Compound; System; measured; Theory; Calculated band-gap energy [eV]
spinel Si3N4; with r2SCAN cell and atomic positions; band gap 4.8 eV (cubic spinel, powder, soft X-ray absorption and emission spectroscopy); DD-r2SCANH; 5.5